Calculated properties

- Rb2Y2Te3Se in P3m1: DFT-HSE06 theoretical band gap 1.92 eV
- Hg4MgSTe4 in Imm2, uniaxial strain ∥ [001]: -1%: DFT-r2SCAN longest distance from Hg to its first shell of neighbours 2.843 Å, mean transverse strain 0.389 %
- BaPdP in P-6m2, (11-20) surface, 10.4 Å film: DFT-r2SCAN density of states within about 0.2 eV of the Fermi level 0.755 states/eV per atom
- LiTlZnBr4 in P21/m: r2SCAN + spin-orbit coupling valence spin splitting 0.00 meV, valence spin splitting coefficient α 0.00 eV Å, conduction spin splitting 0.00 meV, conduction spin splitting coefficient α 0.00 eV Å
- Ga2Sb2Se3Te3 in P2/m: DFT (LDA) density of states within about 0.2 eV of the Fermi level 0.371 states/eV per atom
- CuLaAs2 in I4/mmm: DFT-r2SCAN field gradient Vzz (La) 0.85 ×10²¹ V/m², field gradient's asymmetry (La) 0.00, quadrupole coupling size (La) 4.24 MHz, highest NQR line (La) 0.909 MHz, field gradient Vzz (Cu) 0.92 ×10²¹ V/m², field gradient's asymmetry (Cu) 0.00
- Ga3V4Y2C3 in C2/c: DFT-r2SCAN formation energy -0.64 eV per atom
- PaBaNaO4 in Imma: DFT-r2SCAN mean Bader basin volume (Na) 8.9 Å³, mean Bader basin volume (Ba) 29.4 Å³, mean Bader basin volume (Pa) 16.7 Å³, mean Bader basin volume (O) 18.4 Å³
- Bi2SrF11 in Ibam: DFT-r2SCAN theoretical band gap 0.00 eV
- CrHoTeO6 in P-31c, T = 600 K: r2SCAN+U cubic forces at classical thermal displacements percent of harmonic 19, four phonon percent of heat carrying phonons scattering 8, tunnelling percent of conductivity 7
- Y6Ge2SbSe3 in C2/m: r2SCAN+rVV10 absorption of a small sphere in water (400 to 700 nm) 14 μm²/μm³, absorption of a small sphere in water (700 to 1350 nm) 5.2 μm²/μm³
- RuCr in P6_3/mmc: DFT-r2SCAN volume 12.6 Å³ per atom
- GaAlN2 in Pmc2_1: DD-RSH-CAM theoretical band gap 5.09 eV
- AgMgKSe2 in Cmme: rSCAN theoretical widest gap near the Fermi level 2.203 eV, theoretical gap between filled and empty levels 2.203 eV
- InIrZrMg in F-43m, vacancy on the In sublattice: DD-RSH-CAM transition level above valence band (0/-1) 0.00 eV, transition level below conduction band (0/-1) 0.91 eV, transition level above valence band (-1/-2) 0.03 eV, transition level below conduction band (-1/-2) 0.88 eV, transition level above valence band (-2/-3) 0.07 eV, transition level below conduction band (-2/-3) 0.84 eV
- InSbSe in Cm: r2SCAN+rVV10 layer spacing in the crystal 7.28 Å, shortest contact between layers 3.78 Å
- RuNiBaO6 in C2: DFT-HSE06 theoretical band gap 1.29 eV
- SnZnCdSe4 in I-4, Nb dopant on a Sn site, 1 in every 5 substituted: rev-vdW-DF2 (remark: doubtful: the moment doesn't fit the electron count, so bands are partly filled on this k-mesh) net spin moment of the cell 0.748 μB, largest spin moment on one atom 0.465 μB
- MoO5P in P4/n: r2SCAN+U+rVV10 (remark: One compound that might be among its lowest competing phases, Mo2O(PO4)(P2O7) (from the Materials Project, space group Pbcm, with 68 atoms in its primitive cell), went uncalculated, so the energy above the hull may be too low) energy above hull 0.0 meV/atom
- AlIn2N2P in Pm, Se dopant on a P site (next to 4 In), 1 in every 4 substituted: DFT (LDA) density of states within about 0.4 eV of the Fermi level 0.160 states/eV per atom
- NiNbB in Cmcm: DFT-r2SCAN electrons per atom (filled shells, Nb 4d) 4.2, band centre from the Fermi level (filled shells, Nb 4d) -3.31 eV, electrons per atom (filled shells, Ni 3d) 8.8, band centre from the Fermi level (filled shells, Ni 3d) -1.98 eV, electrons per atom (filled shells, B 2p) 2.5, band centre from the Fermi level (filled shells, B 2p) -4.64 eV
- C15H12O5 in P-1: r2SCAN+rVV10 electron density of states mass 4.4 m_e, effective density of conduction states at 300 K 2.3e+20 per cm³, distance to the next conduction band 0.30 eV, hole mass 12 m_e, hole density of states mass 10 m_e, effective density of valence states at 300 K 8e+20 per cm³
- Y2I3 in C2/m, Zr dopant on an Y site (9-fold site), 1 in every 12 substituted: r2SCAN+D3(BJ) substitution energy 1.28 eV
- La6Sb3Se2S in C2/m: DFT-r2SCAN formation energy -1.90 eV per atom